Simulation summary

ordered MgInI$_{1.5}$Br$_{0.5}$Cl [Fmmm] by DFT-PBEsol -> volume 30.6 Å³/atom
intermetallic Mg$_{2}$Ni$_{3}$Rh [P6$_{3}$/mmc] by DFT-r2SCAN -> states at the Fermi level per eV per atom of its element (Ni 3d) 0.62, states at the Fermi level per eV per atom of its element (Rh 4d) 0.56
Ag$_{5}$VS$_{4}$Cl$_{2}$ [Amm2] by DFT-r2SCAN -> electron mass (along b) 0.26 m_e, electron mass (along c) 0.89 m_e, electron mass (along a) 2.5 m_e
titanium tin oxide TiSnO$_{3}$ [P2$_{1}$/m] by r2SCAN+rVV10 -> bulk modulus 50 GPa [observed: TiSnO3 (R-3): bulk modulus 23 GPa (synchrotron powder diffraction in a diamond anvil cell to 19 GPa)]